Simulation summary

Compound & Space group & Case & Theory & Remark & Result & lab value \\
\hline
ZrTcSb (zirconium technetium antimonide) & I4/mmm & - & r2SCAN with the coupling to phonons & - & electronic heat capacity coefficient γ$_{el}$ (r2SCAN functional) 8.53 mJ/(mol K²) & - \\
intermetallic SmRh$_{2}$Sn & Fm$\bar{3}$m & - & DFT-PBE & 4f moments left out & net magnetic moment μ 0.00 μB/atom & - \\
NaPdH (sodium palladium hydride) & P4/mmm & - & DFT-r2SCAN & - & D$_{calc}$ 5.21 g/cm3; energy relative to competing phases 49 meV per atom; electronic density of states at the Fermi level N(E$_{F}$) 0.13 per eV per atom & - \\
ZnCrO4 & Cmcm & start: r²SCAN & G0W0 from r2SCAN & - & minimum direct band gap E$_{g}$ (G0W0 on r2SCAN) 3.85 eV; minimum direct gap minus fundamental gap from G0W0 on top of r2SCAN 0.00 eV & - \\
LiBH$_{4}$ & Cmc2$_{1}$ & - & DFT-PBE & - & atomic volume 8.8 Å³ per atom & - \\
NiTa$_{4}$Te$_{4}$ (nickel tantalum telluride) & P4/mcc & - & r2SCAN+rVV10 & - & D$_{calc}$ 8.22 g/cm3; energy relative to competing phases 19 meV per atom; cohesive energy 5.73 eV per atom; electronic density of states at the Fermi level N(E$_{F}$) 0.73 per eV per atom & - \\
GdZnPO & R$\bar{3}$m & - & r2SCAN+rVV10 & - & D$_{calc}$ 6.72 g/cm3; energy relative to competing phases -77 meV per atom; cohesive energy 5.17 eV per atom & - \\
LuAuTe2 & R-3m & - & r2SCAN+rVV10 & - & D$_{calc}$ 9.45 g/cm3; cohesive energy 4.04 eV per atom; electronic density of states at the Fermi level N(E$_{F}$) 0.041 per eV per atom & - \\
LiBeBN2 & P-421m & - & DFT-PBE & - & D$_{calc}$ 2.02 g/cm3; energy relative to competing phases 220 meV per atom; cohesive energy 5.23 eV per atom & - \\
Lu5Si3 & P63/mcm & - & r2SCAN, from the Fermi surface & - & average plasma frequency 2.09 eV & - \\
LiCuCr$_{2}$S$_{4}$ (lithium copper chromium sulfide) & Imma & - & DFT-r2SCAN & - & D$_{calc}$ 3.97 g/cm3; energy relative to competing phases 21 meV per atom; cohesive energy 4.05 eV per atom & - \\
ScTaN2 & R-3m & - & DFT-r2SCAN & - & D$_{calc}$ 9.74 g/cm3; energy relative to competing phases 149 meV per atom; cohesive energy 7.11 eV per atom; electronic density of states at the Fermi level N(E$_{F}$) 0.31 per eV per atom & - \\
Li$_{2}$ZnSi (lithium zinc silicide) & F$\bar{4}$3m & - & LAK & - & atomic volume 13.7 Å³ per atom & Li2ZnSi (P-3m1): volume = 16.06 Å³/atom (diffraction) \\
CaSiB2O6 & C2/c & - & DFT-PBE & - & ΔH$_{f}$ -2.55 eV per atom & - \\
NaS$_{4}$I & I4$_{1}$/amd & - & DFT-PBEsol & - & ΔH$_{f}$ -0.15 eV per atom & - \\
BaTiGe3O9 & P-6c2 & - & PET-MAD, harmonic, on a structure that the potential relaxed and DFT didn't & - & lowest Γ-point optical phonon frequency from a machine-learned potential (negative if imaginary) 54 cm⁻¹; MLIP highest zone-center phonon frequency without the non-analytical correction 904 cm⁻¹; lowest cell-doubling zone-boundary phonon frequency (MLIP, imaginary modes shown as negative) -35 cm⁻¹; frequency of the most unstable phonon mode with a machine-learned interatomic potential (negative, or 0 if all modes are stable) -35 cm⁻¹; highest phonon frequency from a machine-learned interatomic potential 919 cm⁻¹ & - \\
NaB$_{3}$C & P4/mbm & - & DFT-r2SCAN & - & elastic shear modulus 113.1 GPa; Young's modulus E 275 GPa & - \\
Sr$_{2}$LuAsO$_{6}$ & C2/m & - & DFT-r2SCAN & - & atomic volume 12.6 Å³ per atom & - \\
WO3 & P21/c & - & r2SCAN+D4 & - & net magnetic moment μ 0.00 μB/atom & - \\
cubic Cs$_{2}$AgBiCl$_{6}$ & - & at 4 GPa & DFT (LDA) & - & conduction-band effective mass 0.36 mₑ & - \\
NbVO$_{5}$ (niobium vanadium oxide) & Cc & - & DFT-r2SCAN & - & max. k_t² 26.3 %; maximum longitudinal piezoelectric coefficient d$_{33}$ 23.3 pC/N; maximum longitudinal piezoelectric constant e$_{33}$ 2.85 C/m2; largest thin-film transverse piezoelectric coefficient e31,f 0.94 C/m2; maximum piezoelectric voltage constant g$_{33}$ 98.4 mV m/N; maximum piezoelectric energy-harvesting FOM (e$_{31}$,f)²/(ε_0ε_r) 3.8 GPa & - \\
CeMo$_{2}$P$_{2}$ (cerium molybdenum phosphide) & I4/mmm & - & DFT-PBE & - & maximum local magnetic moment 0.62 Bohr magnetons; spontaneous magnetization 0.00 T; absolute value of the spin polarization at E$_{F}$ 0.0 %; FM stabilisation energy against the most favourable competing order -2 meV per magnetic atom & - \\
fluorite CdF$_{2}$ & Fm$\bar{3}$m & - & HSE06@PBE & - & calculated VBM–CBM gap 5.09 eV & band gap = 8.0 eV (approximate value) \\
L12 ScPd$_{3}$ & Pm$\bar{3}$m & - & DFT-PBEsol & - & N(E) within ~0.2 eV of E$_{F}$ 0.665 states/eV per atom; ⟨v$_{F}$⟩ 3.682 10⁵ m/s; direction-averaged ω$_{p}$ 4.826 eV; direction-averaged resistivity scaling figure of merit (ρ$_{0λ}$) 11.09 10⁻¹⁶ Ω m² & - \\